DFT-r2SCAN run on jamesonite Pb4FeSb6S14 finished: energy above hull = 14 meV/atom, cohesive energy = 3.34 eV/atom, density = 5.48 g/cm³, formation energy with spin-orbit coupling = -0.394 eV/atom [experimental value: density 5.63 g/cm³ (jamesonite, specific gravity)]
r²SCAN+SOC run on CoNi6Rh in P4/mmm, no. 123 finished: orbital moments (spins along c, Co) = 0.077 μB, orbital moments (spins along a, Co) = 0.079 μB
DFT-r2SCAN run on MgSn2O3 in Pnma, no. 62, T = 600 K finished: lattice thermal conductivity within one 100 nm grain (a) = 1.2 W/(m K), lattice thermal conductivity within one 100 nm grain (b) = 2.6 W/(m K), lattice thermal conductivity within one 100 nm grain (c) = 1.4 W/(m K)
r²SCAN+U run on SrNiF6 in R-3m, no. 166 finished: bulk modulus = 67 GPa
r²SCAN+rVV10 run on tetragonal MnAl(001)/chalcopyrite-type ZnSnSb2(100) interface finished: shortest distance across = 2.56 Å, interface dipole = -0.84 eV
DFT-r2SCAN run on CaPd3F9 in Cc, no. 9 finished: formation energy = -1.99 eV per atom
DFT-PBEsol run on Nb3CrC4 in Pm-3m finished: lowest optical phonon at the zone centre (negative if imaginary) = 179.0 cm⁻¹
DFT-r2SCAN run on BiMgTaO6 in P-42_1m, no. 113 finished: bulk modulus = 163 GPa
DFT-r2SCAN run on CaPdMnGe2 in I-4m2, (100) surface, 4.1 Å film finished: net magnetic moment = 0.85 μB per atom
r²SCAN+rVV10 run on a-B0.648N0.352:H (12 at.% H, 2.640 g/cm3) (remark: a learned potential made the glass) finished: mean Born charge (B) = 1.23 e, mean Born charge (H) = -0.13 e, mean Born charge (N) = -2.23 e
DFT-HSE06 run on MgLa2Ga3 in P4/mmm, no. 123 finished: elastic constant C33 = 113.5 GPa, elastic constant C44 = 41.70 GPa, Poisson's ratio (Hill average) = 0.257
r²SCAN+rVV10 with HSE06 band edges run on W7MoSe16 in P-6m2, Re on W's site, site 3k at 0.83 0.17 0.5 finished: emission width at 300 K (hole capture at charge 0) = 0.25 eV
DFT-r2SCAN run on YAuOS in P222_1, no. 17 finished: elastic constant (C44) = 3.3 GPa, elastic constant (C55) = 41.8 GPa, elastic constant (C66) = 2.8 GPa
r²SCAN+rVV10 run on rhombohedral Sb2Te3 in R-3m finished: shear modulus = 20 GPa, Young's modulus = 50 GPa [experimental value: shear modulus 18 GPa (polycrystal, 300 K, resonant ultrasound), Young's modulus 45 GPa (polycrystal, 300 K, resonant ultrasound)]
DFT-r2SCAN run on Rb2CuClF3 in Aea2 finished: mean electron effective mass = 17.00 electron masses
DFT-r2SCAN run on Mg8PtSn2 in Immm, no. 71 finished: interband ε2 (3 eV) = 14, interband ε2 (5 eV) = 3.4